DFT results

Formula & Space group & Functional & Remark & Result & observed \\
\hline
MnSbO$_{2}$(OH) & #9 & BEEF-vdW & - & maximum on-site magnetic moment 4.01 Bohr magnetons; saturation magnetization 0.00 T; magnetic energy difference ΔE = E$_{other}$ − E$_{FM}$ (lowest-energy other order) -46 meV per magnetic atom & - \\
Ni$_{2}$CrO$_{5}$ & #141 & r2SCAN+U & - & maximum on-site magnetic moment 1.62 Bohr magnetons; saturation magnetization 0.00 T; magnetic energy difference ΔE = E$_{other}$ − E$_{FM}$ (lowest-energy other order) -39 meV per magnetic atom & - \\
TlCr$_{2}$F$_{7}$ & #12 & r2SCAN+rVV10 & - & maximum on-site magnetic moment 2.37 Bohr magnetons; saturation magnetization 0.00 T; magnetic energy difference ΔE = E$_{other}$ − E$_{FM}$ (lowest-energy other order) -33 meV per magnetic atom & - \\
NiSnF$_{6}$ & #148 & DFT (r2SCAN) & - & maximum on-site magnetic moment 1.73 Bohr magnetons; saturation magnetization 0.00 T; magnetic energy difference ΔE = E$_{other}$ − E$_{FM}$ (lowest-energy other order) -2 meV per magnetic atom & - \\
Mn$_{2}$Hf$_{3}$Ta$_{2}$O$_{13}$ & #8 & DFT-PBE & - & maximum on-site magnetic moment 4.03 Bohr magnetons; saturation magnetization 0.00 T; magnetic energy difference ΔE = E$_{other}$ − E$_{FM}$ (lowest-energy other order) -29 meV per magnetic atom & - \\
Ag$_{2}$MnCl$_{4}$ & #164 & r2SCAN+U+rVV10 & - & maximum on-site magnetic moment 4.32 Bohr magnetons; saturation magnetization 0.00 T; magnetic energy difference ΔE = E$_{other}$ − E$_{FM}$ (lowest-energy other order) -1 meV per magnetic atom & - \\
Mn3Co6Sn2As & Immm & DFT (r2SCAN) & - & maximum on-site magnetic moment 3.42 Bohr magnetons; saturation magnetization 1.23 T; magnitude of the spin polarization at the Fermi level 73 %; magnetic energy difference ΔE = E$_{other}$ − E$_{FM}$ (lowest-energy other order) 114 meV per magnetic atom & - \\
LiVCoGe & #216 & DFT-PBE & - & maximum on-site magnetic moment 1.05 Bohr magnetons; saturation magnetization 0.24 T; magnitude of the spin polarization at the Fermi level 100 %; magnetic energy difference ΔE = E$_{other}$ − E$_{FM}$ (lowest-energy other order) 76 meV per magnetic atom & - \\
sodium manganese dioxide & #63 & r2SCAN+U+rVV10 & - & maximum on-site magnetic moment 3.32 Bohr magnetons; saturation magnetization 0.00 T; magnetic energy difference ΔE = E$_{other}$ − E$_{FM}$ (lowest-energy other order) -51 meV per magnetic atom & NaMnO2 (C2/m): ordered moment = 2.92 μB (for Mn) \\
Mn2Fe3VO8 & C2/m & r2SCAN+U & - & maximum on-site magnetic moment 4.07 Bohr magnetons; saturation magnetization 1.21 T; magnetic energy difference ΔE = E$_{other}$ − E$_{FM}$ (lowest-energy other order) 1.3 meV per magnetic atom & - \\
FePd$_{3}$ & #194 & DFT (r2SCAN) & - & maximum on-site magnetic moment 3.55 Bohr magnetons; saturation magnetization 0.87 T; magnitude of the spin polarization at the Fermi level 41 %; magnetic energy difference ΔE = E$_{other}$ − E$_{FM}$ (lowest-energy other order) 88 meV per magnetic atom & FePd3 (phase not stated): ordered moment = 3 μB (for Fe); FePd3 (Cu3Au type, Pm-3m): saturation moment per atom = 1.1 μB (polycrystal, atomically ordered, extrapolated to 0 K, magnetisation) \\
D03 Ti$_{3}$Nb & - & DFT (r2SCAN) & - & maximum on-site magnetic moment 1.13 Bohr magnetons; saturation magnetization 0.00 T; magnitude of the spin polarization at the Fermi level 0.0 % & - \\
Ag$_{5}$Cd$_{2}$O$_{6}$ & #162 & DFT (r2SCAN) & - & maximum on-site magnetic moment 0.28 Bohr magnetons; saturation magnetization 0.17 T; magnitude of the spin polarization at the Fermi level 38 %; magnetic energy difference ΔE = E$_{other}$ − E$_{FM}$ (lowest-energy other order) 6 meV per magnetic atom & - \\
Chevrel-phase lead molybdenum sulfide & - & DFT (r2SCAN) & the magnetic order is undecided & maximum on-site magnetic moment 0.12 Bohr magnetons; saturation magnetization 0.06 T; magnitude of the spin polarization at the Fermi level 11 %; magnetic energy difference ΔE = E$_{other}$ − E$_{FM}$ (lowest-energy other order) 1 meV per magnetic atom & - \\
CoRhGe$_{2}$ & #31 & DFT (r2SCAN) & - & maximum on-site magnetic moment 0.93 Bohr magnetons; saturation magnetization 0.00 T; magnitude of the spin polarization at the Fermi level 0.0 %; magnetic energy difference ΔE = E$_{other}$ − E$_{FM}$ (lowest-energy other order) -19.7 meV per magnetic atom & - \\
LiCo2As2 & I4/mmm & DFT (r2SCAN) & - & maximum on-site magnetic moment 0.66 Bohr magnetons; saturation magnetization 0.00 T; magnitude of the spin polarization at the Fermi level 0.0 %; magnetic energy difference ΔE = E$_{other}$ − E$_{FM}$ (lowest-energy other order) -7 meV per magnetic atom & - \\